| Compound | Symmetry | Case | Theory | Remark | Result | observed |
|---|---|---|---|---|---|---|
| GaAlP2 | P-4m2, tetragonal | - | DFT-r2SCAN | - | density 3.22 g/cm³; energy above competing phases 4 meV/atom; cohesive energy 3.93 eV/atom | - |
| NiMnSe3 | P-3m1, trigonal | - | r2SCAN+rVV10 | - | density 6.33 g/cm³; energy above competing phases 84 meV/atom; cohesive energy 3.79 eV/atom; states at Fermi level 0.45 per eV per atom | - |
| In4GeSiS4 | P-3m1 | - | DFT-r2SCAN | - | mean electron effective mass 0.31 m_e | - |
| hcp Mg | P63/mmc | - | DFT-r2SCAN | - | density of states within about 0.2 eV of the Fermi level 0.386 states/eV per atom; mean Fermi velocity 9.514 10⁵ m/s | - |
| Chevrel-phase YMo6Se8 | - | - | DFT-r2SCAN | - | density 6.97 g/cm³; energy above competing phases 13 meV/atom; cohesive energy 4.71 eV/atom; states at Fermi level 0.50 per eV per atom | - |
| TiWRhCu | P4mm, tetragonal | - | DFT-PBEsol | - | density of states within about 0.2 eV of the Fermi level 0.742 states/eV per atom; mean Fermi velocity 2.705 10⁵ m/s; Drude plasma energy (mean over directions) 3.689 eV; Drude plasma energy (in the basal plane) 3.975 eV; Drude plasma energy (along c) 3.037 eV; resistivity times mean free path, ρλ (mean over directions) 12.35 10⁻¹⁶ Ω m² | - |
| BiSnBr2 | P-3m1 | - | r2SCAN+rVV10 | - | net magnetic moment 0.00 μB/atom | - |
| cubic Laves phase CaRh2 | - | - | r2SCAN with the coupling to phonons | - | Sommerfeld coefficient γ in r2SCAN 23.56 mJ/(mol K²) | - |
| Mo3S4 | P-1, triclinic | - | DFT-r2SCAN | - | formation energy -0.76 eV/atom | - |
| InYAl2N4 | I-4 | - | PET-MAD-S 1.6 (machine-learned potential) | - | formation energy -1.20 eV/atom | - |
| KNaB2C2N2H6 | P-3m1, trigonal | - | DFT-HSE06 | - | volume 13.9 Å³/atom | - |
| ferroelectric NaNO2 | - | (010) in-plane biaxial strain of -0.5% | DFT-PBEsol | without LO-TO splitting | highest zone-center phonon frequency 1344 cm-1 | unstrained NaNO2 (ferroelectric, Imm2): highest zone-centre phonon 1320 cm⁻¹ (298 K, nu1 internal mode, A1; only TO frequencies listed) |
| CoMnFe2O6 | R3, rhombohedral | transition: Curie | r2SCAN+U fit to orders | - | mean-field Curie temperature by the fit to orders 703 K; Curie-Weiss temperature by the fit to orders -631 K; magnon bandwidth by the fit to orders 95 meV | - |
| GaNbO4 | Pmc21, orthorhombic | +2.25% [100]/[010] shear strain | HSE06@PBE | - | calculated smallest direct gap 4.362 eV | - |
| Sr2GaTaO6 | I4/m, tetragonal | - | r2SCAN+rVV10 | - | net magnetic moment 0.00 μB/atom | - |
| Co | P63/mmc, hexagonal | - | DFT-r2SCAN | - | volume 10.8 Å³/atom | Co (Fm-3m): volume 11.13 Å³/atom (291 K, diffraction) |
| NiAs-type ScTe | - | uniaxial [0001] strain of -1.2% | DFT-r2SCAN | - | volume 25.7 Å³/atom | - |
| Bi2MnFeO6 | R3, rhombohedral | - | PET-OMat-S (machine-learned potential) | - | lowest optical phonon at the zone centre (negative if imaginary) -375.8 cm⁻¹ | - |
| SrBiI | P4/nmm, tetragonal | - | DFT-r2SCAN | - | density 6.51 g/cm³; energy above competing phases -19 meV/atom; cohesive energy 3.13 eV/atom; states at Fermi level 0.24 per eV per atom | - |
| AgCdVO4 | Pnma, orthorhombic | uniaxial [001] strain of -2.4% | LAK | - | hole mass (harmonic mean over directions) 2.052 m_e | - |
| CaNiGe | Pnma, orthorhombic | wavelength: 350, thickness: 10 | DFT-PBEsol | - | yellowness b* -1; chroma C* 3; share of sunlight that a flat surface absorbs 45 %; transmittance of daylight through a film 10 nm thick 34 %; width of the hyperbolic range of photon energy 0.00 eV; contrast of the reflectance between polarisations at 350 nm 3 points | - |
| Ca2CdSb2 | Pnma, orthorhombic | - | r2SCAN+rVV10 | - | density 4.95 g/cm³; energy above competing phases -36 meV/atom; cohesive energy 3.23 eV/atom | - |
| In3GaP4 | R3m, rhombohedral | - | GFN1-xTB (tight binding) | - | volume 25.3 Å³/atom | - |
| Mg6CdZnO8 | Cmmm, orthorhombic | - | DFT (LDA) | - | static dielectric constant 12.6 | - |